r2SCAN+rVV10 gives CsSrBrCl2 in P4/mmm an electron band mass of 0.40 m_0.

r2SCAN+rVV10 gives I-Cu2WS4 (calculated at 600 K) an intragranular κ_lat along the a axis (grain size 100 nm) of 3.4 W/mK, a b-axis lattice thermal conductivity of a single 100 nm grain of 3.4 W/mK and a lattice thermal conductivity along the c axis within a single 100 nm grain of 0.51 W/mK.

r²SCAN predicts that ScFe5Al7 in Imm2 has a principal component of the electric field gradient at the scandium site of 0.86 ×10²¹ V/m², a quadrupole asymmetry parameter for scandium of 0.36, a Sc quadrupolar coupling constant CQ (absolute value) of 4.57 MHz and a highest pure quadrupole resonance frequency of scandium of 0.966 MHz.

rev-vdW-DF2 predicts that RhSeSO8 in Cm (pressurized to 4 GPa) has an optical reflectance for 589 nm light of 16.82 %, a real refractive index (589 nm) of 2.361, an extinction coefficient k at 589 nm of 0.240, a real refractive index (193 nm) of 1.574 and an extinction coefficient k at 193 nm of 0.860.

r2SCAN+rVV10 gives C24H32CuN8O4S2 in P-1 a pressure coefficient of the band gap dE_g/dP of 55.5 meV/GPa, a computed volume deformation potential of the band gap aV of -0.87 eV, a computed V(∂Eg^dir/∂V) of -0.56 eV and a bulk modulus of 15.6 GPa.

r²SCAN gives CaAg12 in I4/mmm (remark: metallic, and in good metals electrons carry most of the heat) a B/G of 3.73, a P-wave velocity VP of 3.63 km s⁻¹, a transverse speed of sound of 1.62 km s⁻¹, a vm of 1.82 km s⁻¹, a Debye temperature TD of 203 K and a κ_min of 0.54 W/mK.

r2SCAN+rVV10 gives Sr4BiAsO in I4mm (calculated at 300 K) an intragranular κ_lat along the a axis (grain size 100 nm) of 1.6 W/mK, a b-axis lattice thermal conductivity of a single 100 nm grain of 1.6 W/mK and a lattice thermal conductivity along the c axis within a single 100 nm grain of 1.0 W/mK.

r2SCAN+U predicts that the (112) face of CaZnFe(AsO4)2(O2) in P-1 (half a layer of Ca termination above O) has a magnetic moment within the atomic spheres of the uppermost O atoms of 0.06 μ_B and a magnetic moment within the atomic spheres of the uppermost Fe atoms of 3.13 μ_B.

r²SCAN predicts that SrCoB in P4/nmm has a free-carrier plasma frequency of 1.9 eV, an rms Fermi velocity of 0.39 ×10⁶ m/s, a Fermi-level density of states g(EF) summed over spin of 0.17 per eV per atom, an electron–phonon coupling constant λ of 0.07, an electron–phonon transport coupling constant λtr of 0.07 and an energy below which phonons contribute 50% of the transport coupling constant λtr of 24 meV.

r²SCAN predicts that Dy2CoSi2 in C2/m has a shortest Co–Si bond length of 2.33 Å and a shortest Dy–Si bond length of 2.88 Å.

r²SCAN predicts that CsScZnF6 in P312 has a computed direct band gap of 6.233 eV.

r²SCAN gives Ti9InAl2 in P4/mmm a N(EF) of 0.91 per eV per atom.

optB88-vdW gives GdAl2 in Fd-3m a bulk modulus of 75 GPa. When it is measured, the bulk modulus is 75.3 GPa.

r²SCAN predicts that Zn5GaAl2 in Immm has a Zn 3d orbital occupancy per atom of 10, an occupied Zn 3d band centre relative to EF of -7.89 eV, a Ga 4s orbital occupancy per atom of 1.3, an occupied Ga 4s band centre relative to EF of -5.55 eV, a Ga 4p orbital occupancy per atom of 2.3 and an occupied Ga 4p band centre relative to EF of -4.41 eV.

r2SCAN+rVV10 predicts that C24H20Br2O6 in P-1 has a splitting of the top two valence bands of 0.00 eV.

r2SCAN+rVV10 with HSE06 band edges predicts that vanadium replacing Zn in AgZnGaTe3 in Cm (in the growth environment that most promotes this defect) has an E_form (EF at midgap) of 1.12 eV.

r²SCAN gives Sc8FeAg2 in C2/m a principal component of the electric field gradient at the iron site of -3.22 ×10²¹ V/m², a quadrupole asymmetry parameter for iron of 0.32, a principal component of the electric field gradient at the silver site of -8.05 ×10²¹ V/m² and a quadrupole asymmetry parameter for silver of 0.26.

r2SCAN+rVV10 gives melt-quenched amorphous tin zinc oxide (Zn/(Sn+Zn) = 0.45) (remark: a learned potential made the glass; this method failed its lab check; its conductivities tend to be low) an Allen–Feldman κ at 600 K of 0.932 W/mK.

r²SCAN predicts that Sr6MgSi2 in Immm has a saturation magnetisation μ_0M_s of 0.010 T and a spin polarization of the density of states at the Fermi level of 1 %.

r2SCAN+U predicts that Ni2FeGeO6 in P1 has a mean Fe spin magnetic moment including the spin polarization it induces of 5 μ_B.

HSE06 gives KGaSb4 in Pnma a computed Eg (direct) of 0.76 eV, a computed band gap with SOC of 0.67 eV and a computed direct gap Eg,dir with spin-orbit coupling included of 0.67 eV.

r²SCAN gives the (111) face of Zr4CuGe in P4/mcc a surface energy per unit area of 1.90 J m-2.

r²SCAN gives (NH4)2NaGaF6 in Fm-3m a density-of-states mass of conduction electrons of 0.55 m_0, a CB effective density of states at 300 K of 1e+19 cm⁻³, an E_CB2 − E_CB1 of 3.68 eV, a hole effective mass mh* of 7.7 m_0, a mdh* of 23 m_0 and an effective valence band density of states (300 K) of 2.7e+21 cm⁻³.

optB86b-vdW gives Ru3Sn7 in Im-3m an a of 9.409 Å. In experiments on it, a = 9.353 Å (293 K, diffraction).

r2SCAN+rVV10 predicts that Tl2ErBiS4 in P2/m has a volume of 26.0 Å3/atom.

r²SCAN gives MgS in R3m (at 300 K) a κL along a of 32 W/mK, a lattice contribution to the b-axis thermal conductivity of 32 W/mK and a lattice thermal conductivity along the c axis of 25 W/mK.

r²SCAN gives YbOs2Al10 in Cmcm an orbital-resolved DOS at EF for Yb 5d (eV⁻¹ per Yb atom) of 0.35, an orbital-resolved DOS at EF for Yb 4f (eV⁻¹ per Yb atom) of 1.40, an orbital-resolved DOS at EF for Os 5d (eV⁻¹ per Os atom) of 0.44 and an orbital-resolved DOS at EF for Al 3p (eV⁻¹ per Al atom) of 0.22.

r2SCAN + spin-orbit coupling predicts that electrons in SrTa2O3(PO4)2 in R-3m has a peak thermoelectric power factor per relaxation time at 300 K of 9.6 ×10¹⁰ W/(m K² s), a peak thermoelectric power factor per relaxation time at 600 K of 32 ×10¹⁰ W/(m K² s) and a peak thermoelectric power factor per relaxation time at 900 K of 52 ×10¹⁰ W/(m K² s).

r2SCAN+rVV10 gives NaNbOCl4 in C2 an average QTAIM charge of Na of 0.91 e, an average QTAIM charge of Nb of 2.61 e, an average QTAIM charge of O of -1.07 e and an average QTAIM charge of Cl of -0.61 e.

r2SCAN+rVV10 shifted to the HSE06 gap predicts that Ba2Sr2Bi2Se in I4/mmm has a computed absorption onset energy minus bandgap of 0.07 eV, a direct absorption onset at α = 10 μm⁻¹ of 1.61 eV, an α at 589 nm (direct transitions only) of 30 per μm and an ideal solar cell efficiency for a 0.5 μm thick absorber with direct absorption only of 28.7 %.

r²SCAN gives GaNbO4 in C2/m a hole effective mass along the b axis of 1.3 m_0, a hole effective mass mh* at 5° from [100] of 14 m_0 and a m* of holes at 5° from the normal to (001) of 20 m_0.

r²SCAN predicts that titanite-type CaAlSiO4F has a B/G of 1.69, a P-wave velocity VP of 8.54 km s⁻¹, a transverse speed of sound of 4.91 km s⁻¹, a vm of 5.45 km s⁻¹, a Debye temperature TD of 735 K and a κ_min of 2.1 W/mK.